The element lanthanum (La) has a first ionization energy of 5.58 eV.

The element radon (Rn) has a first ionization energy of 10.75 eV.

The first ionization energy of iodine (I) is 10.45 eV.

Tables give the first ionization energy of Bk as 6.20 eV.